r²SCAN+rVV10, harmonic run on vacancy-ordered double perovskite cesium tellurium iodide finished: top of the phonon spectrum by r2SCAN = 180 cm⁻¹, most imaginary phonon (negative, or 0 if there is none) by r2SCAN = 0 cm⁻¹, lowest optical phonon at Γ (negative if imaginary) by r2SCAN = 16 cm⁻¹, mean frequency of Cs's vibrations by r2SCAN = 41 cm⁻¹, root-mean-square displacement of Cs along one axis at 0 K by r2SCAN = 0.058 Å, mean force constant of Cs by r2SCAN = 14 N/m
DFT (r2SCAN) run on Ba7Mg26P7 (space group P4/mmm) finished: volume = 26.9 Å³/atom
hybrid DFT (HSE06) run on CaAuBi (space group P63mc) finished: computed band gap = 0.00 eV
DFT (r2SCAN) run on 4H-SiC (space group P63mc), B substituting for C (site 1 of 2), 1 in 16 finished: computed widest gap near the Fermi level = 1.831 eV, computed gap between filled and empty levels = 0.000 eV; vs experimental value: undoped SiC (4H, P63mc): band gap 3.2 eV (300 K)
r²SCAN+rVV10 run on Br₆HfLi₂ (space group P-31m) finished: volume = 25.5 Å³/atom
PBE+D3(BJ) run on 2H-tin disulfide (space group P-3m1), at 0.5 GPa finished: elastic constant C33 = 37.26 GPa, elastic constant C44 = 13.43 GPa, Poisson's ratio (Hill average) = 0.244; vs experimental value: SnS2 (2H (also labelled 1T), trigonal berndtite, P-3m1) at ambient pressure: C33 39 GPa (single crystal, 295 K, rho*v_L^2 from time-domain Brillouin scattering velocity)
DFT (PBE) run on K3Ag3P2 (space group R-3m) finished: volume = 27.4 Å³/atom
DFT (PBEsol) run on Zr4PtCd (space group P4/mmm) finished: computed band gap = 0.00 eV
DFT (r2SCAN) run on Ni₃Sb (space group P6₃/mmc) finished: energy above competing phases = 43 meV/atom, states at Fermi level = 0.80 per eV per atom
DFT (r2SCAN) run on HgInMg₄ (space group Pmmm) finished: net magnetic moment = 0.00 μB/atom
DFT (PBE) run on ZrW2 (space group Fd-3m), Nb substituting for W, 1 in 16 finished: density of states within about 0.4 eV of the Fermi level = 0.536 states/eV per atom
PW91 run on L12 Rh₃Ti finished: volume = 14.3 Å³/atom; vs experimental value: volume 13.96 Å³/atom (diffraction)
SevenNet-l3i5 (machine-learned potential) run on α-titanium (space group P6₃/mmc) finished: volume = 17.4 Å³/atom; vs experimental value: volume 17.64 Å³/atom (diffraction)
DFT (r2SCAN) run on HoNiB4 (space group Pbam) (remark: 4f moments left out) finished: net magnetic moment = 0.00 μB/atom
r²SCAN0 run on Ba2SrCl6 (space group Immm) finished: formation energy = -2.98 eV/atom
r²SCAN+rVV10 run on B₄HfTa (space group P6/mmm) finished: formation energy = -0.91 eV/atom
DFT (r2SCAN) run on Sc₅Si₆ (space group Cmmm) finished: formation energy = -0.76 eV/atom
DFT (r2SCAN) run on ILa₂Ni₂ (space group P-1) finished: resistivity at 300 K of a square wire 8 nm wide in r2SCAN = 119.5 μΩ cm
DFT (PBEsol) run on ordered HgS₀.₅Te₀.₅ (space group P-4m2), on the lattice of Cd2STe finished: mean distance to the nearest neighbour = 2.622 Å, mean distance from the Hg site to its 4 nearest neighbours = 2.674 Å
DFT (r2SCAN) run on AuLiSn (space group P6₃/mmc) finished: formation energy = -0.42 eV/atom
PBE0@PBE run on O₂PbSn (space group Pma2), -1% biaxial strain in the (001) plane finished: computed band gap = 2.92 eV
DFT (r2SCAN) run on lithium hexafluorotantalate (LiTaF₆) (space group R-3) finished: volume = 13.3 Å³/atom
DFT (r2SCAN) run on Al₃LiP₂S₂ (space group F-43m) finished: cohesive energy = 4.09 eV/atom
r²SCAN+rVV10 run on AgBiKNa (space group P2₁/c) finished: net magnetic moment = 0.00 μB/atom